DFT results

We ran a learned potential, harmonic, on a structure that the potential relaxed and DFT didn't on the lead scandium fluoride Pb$_3$ScF$_9$ (R$\bar{3}$) and found that its ratio of the lowest phonon gap's upper edge to its lower (1 if there is no gap) by a learned potential is 1.11, its zero-point energy by a learned potential is 38.3 meV per atom and its vibrational entropy at 298 K by a learned potential is 426 J/(mol K).

When TaW$_2$Mo intermetallic (Pmmm) is calculated with DFT-PBEsol, the lowest optical phonon at the zone centre (negative if imaginary) is 144.4 cm⁻¹, the mean linear thermal expansion coefficient at 300 K is 4.630 10⁻⁶/K, the mean Grüneisen parameter at 300 K is 1.610, the heat capacity at constant pressure at 300 K is 95.92 J/(mol K) and the entropy at 298.15 K is 127.56 J/(mol K).

When the tantalum titanium boride TaTi$_2$B$_6$ (R$\bar{3}$m) is calculated with DFT-PBEsol, the mean linear thermal expansion coefficient at 300 K is 4.756 10⁻⁶/K, the mean Grüneisen parameter at 300 K is 1.382, the heat capacity at constant pressure at 300 K is 137.25 J/(mol K) and the entropy at 298.15 K is 97.65 J/(mol K).

We ran r2SCAN+rVV10, harmonic, at constant volume on RbK(IO3)2 (No. 146) and found that its harmonic heat capacity at 298 K by r2SCAN is 203 J/(mol K).

When the potassium strontium zinc antimonide K$_2$SrZnSb$_2$ (R$\bar{3}$m) (element: Sr) is calculated with a learned potential, harmonic, at constant volume, on a structure that the potential relaxed and DFT didn't, the harmonic heat capacity at 298 K by a learned potential is 145.8 J/(mol K).

We ran PBEsol, harmonic on rubidium metaborate (RbBO2) (Fd$\bar{3}$m) and found that its ratio of the lowest phonon gap's upper edge to its lower (1 if there is no gap) by PBEsol is 1.18, its zero-point energy by PBEsol is 79.3 meV per atom, its vibrational entropy at 298 K by PBEsol is 72.4 J/(mol K) and its harmonic heat capacity at 298 K by PBEsol is 69.6 J/(mol K). In experiments on RbBO2 (R-3c), the standard entropy is 22.54 cal/(mol K) (298 K) and the heat capacity is 74.1 J/(mol K) (298 K).

When α-caesium chloride (CsCl) is calculated with DFT-PBEsol, the mean electronic relative permittivity is 2.974, the mean linear thermal expansion coefficient at 300 K is 49.37 10⁻⁶/K, the mean Grüneisen parameter at 300 K is 2.289, the heat capacity at constant pressure at 300 K is 54.16 J/(mol K), the entropy at 298.15 K is 101.98 J/(mol K) and the long-wavelength refractive index (mean over directions) is 1.724. Experiment gives CsCl (Pm-3m) an electronic permittivity of 2.6 (table mostly at 300 K), a linear thermal expansion coefficient of 53 10⁻⁶/K, a Grüneisen parameter of 1.97 (at normal volume (V/V0 = 1)), a heat capacity of 52.44 J/(mol K) (298 K), a standard entropy of 101.2 J/(mol K) (cubic, 298 K) and a refractive index of 1.64 (at 589.3 nm).

When Mg$_2$Ir$_5$B$_2$As (P4/mbm) is calculated with a learned potential, quasi-harmonic to first order, at constant pressure, on a structure that the potential relaxed and DFT didn't, the heat capacity at constant pressure at 300 K by a learned potential is 221 J/(mol K).

We ran r2SCAN, harmonic on Ca$_2$ScAsO$_6$ (R$\bar{3}$) and found that its ratio of the lowest phonon gap's upper edge to its lower (1 if there is no gap) by r2SCAN is 1.03, its zero-point energy by r2SCAN is 67.6 meV per atom and its vibrational entropy at 298 K by r2SCAN is 187 J/(mol K).

We ran PET-OMAD-S (machine-learned potential) on B2 ZrOs and found that its mean linear thermal expansion coefficient at 300 K is 6.394 10⁻⁶/K, its mean Grüneisen parameter at 300 K is 1.722, its heat capacity at constant pressure at 300 K is 47.72 J/(mol K) and its entropy at 298.15 K is 66.44 J/(mol K).

We ran DFT-PBEsol on ordered In$_{0.25}$Al$_{0.75}$Sb (R3m) and found that its lowest optical phonon at the zone centre (negative if imaginary) is 32.06 cm⁻¹, its mean linear thermal expansion coefficient at 300 K is 4.396 10⁻⁶/K, its mean Grüneisen parameter at 300 K is 0.531, its heat capacity at constant pressure at 300 K is 46.46 J/(mol K) and its entropy at 298.15 K is 71.70 J/(mol K).

When Hf5CuSn3 (P63/mcm) is calculated with PET-MAD, by thermodynamic integration, the melting point by a universal potential is 1947 K, the heat of fusion by a universal potential is 283.5 kJ/mol and the change of volume on melting by a universal potential is 7.0 %.

We ran PET-OMAD-S (machine-learned potential) on ZrTaCN (P4/mmm) and found that its entropy at 298.15 K is 82.52 J/(mol K).

When ordered W$_{0.5}$Mo$_{0.5}$O$_3$ (Pc) (temperature: 300) is calculated with self-consistent phonons (a learned potential corrected by r2SCAN+rVV10, on DFT's structure as the potential relaxed it when warm), the vibrational free energy at 300 K by SCPH in a potential corrected to r2SCAN is 50.7 meV per atom, the vibrational entropy at 300 K by SCPH in a potential corrected to r2SCAN is 72.8 J/(mol K) and the temperature from which it is stable by SCPH in a potential corrected to r2SCAN is 0.0 K.

When the strontium technetium rhodium silicide SrTcRhSi$_2$ (P4/nmm) is calculated with a learned potential, harmonic, at constant volume, on a structure that the potential relaxed and DFT didn't, the harmonic heat capacity at 298 K by a learned potential is 112.0 J/(mol K).

When the rubidium lithium sulfide RbLiS (P4/nmm) is calculated with DFT-PBEsol, the entropy at 298.15 K is 98.22 J/(mol K).

We ran PBEsol, harmonic, at constant volume on the potassium tungsten cobalt arsenide K$_3$W$_2$Co$_4$As$_6$ (I4/mmm) and found that its harmonic heat capacity at 298 K by PBEsol is 348 J/(mol K).

When ZrOTe (P4/nmm) is calculated with PET-OMat, harmonic (on a structure that the potential relaxed and DFT didn't), the ratio of the lowest phonon gap's upper edge to its lower (1 if there is no gap) by a learned potential is 1.09, the zero-point energy by a learned potential is 41.9 meV per atom, the vibrational entropy at 298 K by a learned potential is 91.2 J/(mol K) and the harmonic heat capacity at 298 K by a learned potential is 66.0 J/(mol K).

When Tc$_4$Al$_{11}$ intermetallic (P$\bar{1}$) is calculated with PET-MAD, by thermodynamic integration, the melting point by a universal potential is 2028 K, the heat of fusion by a universal potential is 430 kJ/mol and the change of volume on melting by a universal potential is 6.4 %.

When the strontium cadmium bismuth hydride SrCdBiH (P$\bar{3}$m1) (element: Sr) is calculated with PBEsol, harmonic, at constant volume, the harmonic heat capacity at 298 K by PBEsol is 84.0 J/(mol K).

We ran r2SCAN, quasi-harmonic to first order, at constant pressure, with the electrons' part, if any on Cu2S (P43212) and found that its heat capacity at constant pressure at 300 K by r2SCAN is 72.6 J/(mol K). In the lab, Cu2S (α) shows a heat capacity of 76.1 J/(mol K) (298 K).

When the barium platinum silicide BaPtSi$_3$ (I4mm) is calculated with r2SCAN with the coupling to phonons, the Sommerfeld coefficient γ in r2SCAN is 6.00 mJ/(mol K²). Experimentally, it has a Sommerfeld coefficient of 5.7 mJ/(mol K²) (BaNiSn3 type, heat capacity).

When the lead indium telluride Pb$_2$In$_2$Te$_3$ (R$\bar{3}$m) (element: In) is calculated with PET-OMAD, harmonic (on a structure that the potential relaxed and DFT didn't), the ratio of the lowest phonon gap's upper edge to its lower (1 if there is no gap) by a learned potential is 1, the zero-point energy by a learned potential is 13.3 meV per atom, the vibrational entropy at 298 K by a learned potential is 377.3 J/(mol K), the harmonic heat capacity at 298 K by a learned potential is 172.9 J/(mol K), the mean frequency of In's vibrations by a learned potential is 75 cm⁻¹ and the root-mean-square displacement of In along one axis at 298 K by a learned potential is 0.147 Å.

When ordered Ga$_{0.5}$Al$_{0.5}$N (R$\bar{3}$m) is calculated with PET-OMAD-S (machine-learned potential), the entropy at 298.15 K is 29.68 J/(mol K).

We ran r2SCAN, harmonic on LiMgIn$_2$ intermetallic (I4/mmm) and found that its ratio of the lowest phonon gap's upper edge to its lower (1 if there is no gap) by r2SCAN is 1.2, its zero-point energy by r2SCAN is 27.8 meV per atom and its vibrational entropy at 298 K by r2SCAN is 150.8 J/(mol K).

We ran a learned potential, quasi-harmonic to first order, at constant pressure, on a structure that the potential relaxed and DFT didn't on CuPd6MgB (F-43m, #216) and found that its heat capacity at constant pressure at 300 K by a learned potential is 207.9 J/(mol K).

We ran PET-MAD, harmonic, at constant volume, on a structure that the potential relaxed and DFT didn't on the thallium silver cadmium selenide TlAg$_5$CdSe$_4$ (Cm) (element: Tl) and found that its harmonic heat capacity at 298 K by a learned potential is 268 J/(mol K).

We ran DFT-PBEsol on AlSb (F-43m) and found that its mean linear thermal expansion coefficient at 300 K is 3.816 10⁻⁶/K, its mean Grüneisen parameter at 300 K is 0.479, its heat capacity at constant pressure at 300 K is 45.64 J/(mol K) and its entropy at 298.15 K is 66.68 J/(mol K). Experimentally, it has a linear thermal expansion coefficient of 4 10⁻⁶/K (zincblende, 300 K), a Grüneisen parameter of 0.6 (high-temperature value, thermal expansion), a heat capacity of 10.92 cal/(mol K) (273.15 K) and a standard entropy of 64.2 J/(mol K) (298.16 K, low-temperature specific heat).

When the gold scandium fluoride Au$_2$Sc$_3$F$_{15}$ (P$\bar{1}$) is calculated with a learned potential, harmonic, at constant volume, on a structure that the potential relaxed and DFT didn't, the harmonic heat capacity at 298 K by a learned potential is 410 J/(mol K).

When matlockite-type BaFBr (P4/nmm) is calculated with PET-OMAD-S (machine-learned potential), the lowest optical phonon at the zone centre (negative if imaginary) is 70.80 cm⁻¹, the mean linear thermal expansion coefficient at 300 K is 25.08 10⁻⁶/K, the mean Grüneisen parameter at 300 K is 1.849, the heat capacity at constant pressure at 300 K is 74.85 J/(mol K) and the entropy at 298.15 K is 121.35 J/(mol K).

When B1 potassium hydride (KH) is calculated with DFT-PBE (remark: doubtful), the mean linear thermal expansion coefficient at 300 K is 37.29 10⁻⁶/K, the mean Grüneisen parameter at 300 K is 1.164, the heat capacity at constant pressure at 300 K is 39.52 J/(mol K) and the entropy at 298.15 K is 51.04 J/(mol K). In experiments on KH (Fm-3m), the linear thermal expansion coefficient is 31.9 10⁻⁶/K (295 to 543 K, in situ synchrotron powder XRD) and the heat capacity is 37.91 J/(mol K).

When AlInN2 (Cm) is calculated with DFT-PBEsol, the mean linear thermal expansion coefficient at 300 K is 3.387 10⁻⁶/K, the mean Grüneisen parameter at 300 K is 0.728, the heat capacity at constant pressure at 300 K is 70.96 J/(mol K) and the entropy at 298.15 K is 66.96 J/(mol K).